Simulation summary

Q: What does r2SCAN meta-GGA give for monoclinic Ca3ThZr2N6 in C2/m, monoclinic?
A: The mean atomic volume is 14.4 A^3/atom.

Q: What does PET-OMat-S (machine-learned potential) give for tetragonal Zr8CoNi3 in P422, tetragonal?
A: The mean atomic volume is 18.4 A^3/atom.

Task: estimate the DFT (PBEsol) result for cubic ordered NiSi1.5Ge0.5 in Pn-3m, cubic.
Answer: mean atomic volume 13.6 A^3/atom

Q: What does EAM (force field) give for monoclinic Fe3Pt8 in C2/m, monoclinic?
A: The mean atomic volume is 13.8 A^3/atom.

Q: What does optPBE-vdW give for triclinic C3S8 in P-1, triclinic (at 6 GPa)?
A: The mean atomic volume is 17.0 A^3/atom.
When C3S8 (P-1) at ambient pressure is measured, the volume is 20.98 Å³/atom (diffraction).

Task: estimate the r2SCAN meta-GGA result for Cs6K6Ge8Ta6Si4O45 in C2.
Answer: mean atomic volume 16.6 A^3/atom

Task: estimate the r2SCAN meta-GGA result for monoclinic Ca5In in C2/m, monoclinic.
Answer: mean atomic volume 38.0 A^3/atom

Q: What does r2SCAN meta-GGA give for rhombohedral RbNdO2 in R-3m, rhombohedral?
A: The mean atomic volume is 18.9 A^3/atom.
Experiment gives it a volume of 18.70 Å³/atom (diffraction).

Task: estimate the DFT (PBEsol) result for triclinic CsSe3 in P-1, triclinic.
Answer: mean atomic volume 33.8 A^3/atom

Q: What does r2SCAN+rVV10 give for triclinic La2SiN2S2 in P-1, triclinic?
A: The mean atomic volume is 18.6 A^3/atom.

Task: estimate the AM05 result for tetragonal In3BiTe2 in I4/mmm, tetragonal.
Answer: mean atomic volume 29.6 A^3/atom

Q: What does r2SCAN+U give for triclinic V4O7F5 in P1, triclinic?
A: The mean atomic volume is 12.1 A^3/atom.

Task: estimate the GFN1-xTB (tight binding) result for wurtzite GeC in P63mc.
Answer: mean atomic volume 12.4 A^3/atom

Q: What does r2SCAN meta-GGA give for trigonal PdAg6Zn10 in P-31m, trigonal?
A: The mean atomic volume is 15.6 A^3/atom.

Q: What does r2SCANh give for trirutile MgTa2O6?
A: The mean atomic volume is 11.3 A^3/atom.
In experiments on it, the volume is 11.38 Å³/atom (diffraction).

Task: estimate the DFT (PBEsol) result for tetragonal TaNb3W2Mo2 in I4mm, tetragonal.
Answer: mean atomic volume 16.4 A^3/atom

Task: estimate the r2SCAN meta-GGA result for monoclinic AuAlS2 in C2/c, monoclinic (+0.75% biaxial strain in the (001) plane).
Answer: mean atomic volume 19.1 A^3/atom

Q: What does r2SCAN+SOC give for orthorhombic Ba2Br5 in Ibam, orthorhombic?
A: The mean atomic volume is 33.2 A^3/atom.

Q: What does DFT (PBEsol) give for tetragonal CsCd2GaSe4 in I-42m, tetragonal (remark: doubtful: a reported test of magnetic order or of stability may not show what is said of it)?
A: The mean atomic volume is 28.8 A^3/atom.

Task: estimate the r2SCAN+U result for monoclinic FeF3 in P21/m, monoclinic.
Answer: mean atomic volume 13.8 A^3/atom
Experiment gives FeF3 (R-3c) a volume of 12.98 Å³/atom (diffraction).

Task: estimate the EAM (force field) result for tetragonal Ta8Au in I4/mmm, tetragonal.
Answer: mean atomic volume 18.2 A^3/atom

Task: estimate the DFT-LDA result for rock-salt TiN in Fm-3m.
Answer: mean atomic volume 9.1 A^3/atom
In the lab, it shows a volume of 9.51 Å³/atom (diffraction).

Q: What does AM05 give for tetragonal Co5Ni in P4/mmm, tetragonal?
A: The mean atomic volume is 10.3 A^3/atom.

Q: What does r2SCAN+rVV10 give for orthorhombic Sr2BiSbS5 in Cmc21, orthorhombic?
A: The mean atomic volume is 25.8 A^3/atom.

Task: estimate the r2SCAN+rVV10 result for LiSb4Se4S4 in F-43m.
Answer: mean atomic volume 24.3 A^3/atom

Task: estimate the DFT-LDA result for KSe in P63/mmc.
Answer: mean atomic volume 30.7 A^3/atom

Q: What does DFT (PBEsol) give for tetragonal NiCo6Ag in P4/mmm, tetragonal (at 3 GPa)?
A: The mean atomic volume is 11.1 A^3/atom.

Task: estimate the r2SCAN meta-GGA result for tetragonal ZrNbAl in P4/nmm, tetragonal.
Answer: mean atomic volume 19.4 A^3/atom

Q: What does revPBE give for tetragonal Cu4O3 in I41/amd, tetragonal?
A: The mean atomic volume is 12.7 A^3/atom.
As measured, Cu4O3 (I41/amd) has a volume of 12.09 Å³/atom (diffraction).

Task: estimate the MACE-MPA-0 (machine-learned potential) result for tetragonal CoB in I41/amd, tetragonal.
Answer: mean atomic volume 7.9 A^3/atom
Measurements on CoB (Pnma) find a volume of 7.86 Å³/atom (diffraction).

Q: What does r2SCAN+rVV10 give for orthorhombic Na2LiInBr4 in Cmcm, orthorhombic?
A: The mean atomic volume is 27.5 A^3/atom.

Q: What does r2SCAN meta-GGA give for trigonal LaMg2N2 in P-3m1, trigonal?
A: The mean atomic volume is 14.2 A^3/atom.